* Cu2HgSiTe2S2 (space group C2): r2SCAN centre of gravity of the occupied Te 5s states with respect to the top of the valence band -11.75 eV, Te 5p PDOS per atom integrated over occupied states 4.6, centre of gravity of the occupied Te 5p states with respect to the top of the valence band -3.23 eV, S 3p PDOS per atom integrated over occupied states 4.8, centre of gravity of the occupied S 3p states with respect to the top of the valence band -4.40 eV
* RbK2IrH6 (space group Fm-3m, no. 225), neutral vacancy on the H sublattice, supercell size: 30 atoms: r2SCAN calculated largest eigenvalue gap in the neighborhood of the Fermi level 0.774 eV, calculated energy of the lowest unoccupied state relative to the highest occupied state 0.774 eV
* Ba2YbSbO6 (space group Fm-3m): r2SCAN absolute value of the nuclear quadrupole coupling constant of antimony 1.14 MHz, highest Sb NQR frequency 0.343 MHz, electric field gradient V_zz at O 7.11 ×10²¹ V/m², EFG asymmetry (O) 0.04, absolute value of the nuclear quadrupole coupling constant of oxygen 4.40 MHz, highest O NQR frequency 1.32 MHz
* Au2Ni3Sn2 (space group R-3m, no. 166): MACE-MPA-0 (machine-learned potential) K_0 126 GPa
* BaSr2As2 (space group P-3m1, no. 164), H interstitial: HSE06 (−/+) CTL above the VBM 1.10 eV, (−/+) CTL below the CBM 0.92 eV
* TaPd2Al (space group P4/mmm, no. 123), biaxially strained by -1% in the (001) plane: r2SCAN min. optical phonon freq. at Γ (imag. as negative) 115.0 cm⁻¹
* HfZrTi6Ge4 (space group Amm2, no. 38): rev-vdW-DF2 (remark: doubtful: it includes the strain energy of another functional's geometry) formation energy -0.62 eV per atom
* Ba2Pd6CuSb (space group C2/m, no. 12): r2SCAN D(E_F) 0.34 per eV per atom
* CrVO4-type vanadium(III) phosphate (space group Cmcm, no. 63): HSE06 calculated direct band gap 3.21 eV, ρ 3.75 g cm⁻³, decomposition energy (negative if stable) -58 meV per atom
* Pd8Zn2As (space group Immm): r2SCAN interband imaginary permittivity ε″ at 0.5 eV 70, interband imaginary permittivity ε″ at 0.75 eV 53, interband imaginary permittivity ε″ at 1 eV 40, interband imaginary permittivity ε″ at 1.25 eV 33, interband imaginary permittivity ε″ at 1.5 eV 29, interband imaginary permittivity ε″ at 2 eV 19
* CoSbS (cobalt antimony sulfide) (space group P213, no. 198): r²SCAN+rVV10 K_0 125 GPa
* La3CuN3 (space group P4/mmm, no. 123), (100) slab, a half layer of La2N termination above LaCuN2: r2SCAN outward displacement of the outermost La atoms relative to the slab centre -0.22 angstrom, outward displacement of the outermost N atoms relative to the slab centre -0.41 angstrom
* Na3Li2PuO6 (space group C2/m, no. 12): r2SCAN nearest-neighbour bond length d(Pu–O) 1.99 angstrom, nearest-neighbour bond length d(Li–O) 2.18 angstrom, nearest-neighbour bond length d(Na–O) 2.32 angstrom
* NiCo2HfO6 (space group R3, no. 146): HSE06 net spin moment 0.20 μB per atom
* Ge3S4Se2 (space group P3m1, no. 156): r²SCAN+D3(BJ) cell volume per atom 20.8 A^3/atom
* AgNi2CoF8 (space group Cmmm, no. 65): r²SCAN+U band gap pressure coefficient 7.0 meV/GPa, calculated band gap volume deformation potential -0.79 eV, calculated logarithmic volume derivative of the minimum direct bandgap -0.79 eV, normalized volume derivative of the magnetic moment, (V/M)(dM/dV) 0.07, bulk modulus of elasticity 114 GPa
* Rb2Zn(H2P2O7)2·2H2O (space group P-1, no. 2): r2SCAN optical dielectric constant 2.32, ionic dielectric constant ε_ion 3.28, RI 1.52, double refraction 0.034, sub-bandgap reflectance 0.043, high-frequency polarizability α_∞ 26.9 Å³ per formula unit
* C18H10Cl2O2S2 (space group P-1, no. 2), external pressure of 1.5 GPa: HSE06+D3(BJ) calculated smallest valence-to-conduction band gap at the same k-point 1.912 eV, hole effective mass (harmonic mean over directions) 3.999 m₀; vs measured: C18H10Cl2O2S2 (P-1) at ambient pressure: optical gap = 2.08 eV (295 K, optical spectroscopy)
* CsSrSbO3 (space group P3, no. 143): r2SCAN calculated E_gap 3.29 eV
* NaYPuBr6 (space group P-31c, no. 163): r²SCAN+rVV10 shifted to the HSE06 gap refractive index perpendicular to the c axis at 589 nm 1.73, refractive index n_c at 589 nm 1.79
* La3P2S (space group P-3m1, no. 164): HSE06 cell volume per atom 26.8 A^3/atom
* Sc4SiTeSe2 (space group P2/m, no. 10): r2SCAN K_0 78 GPa
* Mg3N2 (space group P63/mmc): TASK calculated direct–fundamental bandgap difference (TASK) 0.00 eV
* CoIn3 deposited on Si(110): r²SCAN with HSE06 band edges (remark: this method failed its lab check) φ_Bn 0.63 eV, φ_Bp 0.48 eV
* CuMg2V2O8 (space group P21/c): r2SCAN average electron effective mass 4.00 m₀
* rock salt lithium bromide (space group Fm-3m, no. 225), using the r²SCAN-relaxed structure: evGW0 calculated E_gap 8.03 eV; vs measured: optical gap = 7.2 eV (lowest absorption peak)
* Ti4SiSn (space group C2/m, no. 12): r²SCAN+SOC density of states N(E) averaged over approximately E_F ± 0.2 eV 0.757 states/eV per atom
* a-Si3C7 (2.770 g/cc): r²SCAN+rVV10 (remark: a learned potential made the glass; this method failed its lab check; its conductivities tend to be low) vibrational thermal conductivity at 600 K in the Allen–Feldman model 1.47 W/m·K
* SrLaPd2As2 (space group P-3m1, no. 164): r2SCAN La 5d PDOS per atom integrated over occupied states 1.9, La 4f PDOS per atom integrated over occupied states 0.2, DOS-weighted average of E − E_F over occupied La 4f states -1.68 eV, Pd 4d PDOS per atom integrated over occupied states 9.4, DOS-weighted average of E − E_F over occupied Pd 4d states -2.93 eV, As 4s PDOS per atom integrated over occupied states 1.6
* MoWSeS3 (space group Cm, no. 8): HSE06+D3(BJ) calculated E_gap 1.20 eV
* CdCN2 (cadmium cyanamide) (space group R-3m, no. 166), biaxially strained by +1.6% in the (11-20) plane: TM cell volume per atom 13.4 A^3/atom; vs measured: unstrained CdCN2 (R-3m): volume = 13.10 Å³/atom (diffraction)
* Bi2Sn5S8 (space group P-3m1), electrons: HSE06 + SOC thermoelectric power at 600 K and a carrier density of 1e+18 cm⁻³ 74 μV/K, thermoelectric power at 600 K and a carrier density of 1e+19 cm⁻³ 66 μV/K, thermoelectric power at 600 K and a carrier density of 1e+20 cm⁻³ -31 μV/K, thermoelectric power at 600 K and a carrier density of 1e+21 cm⁻³ -42 μV/K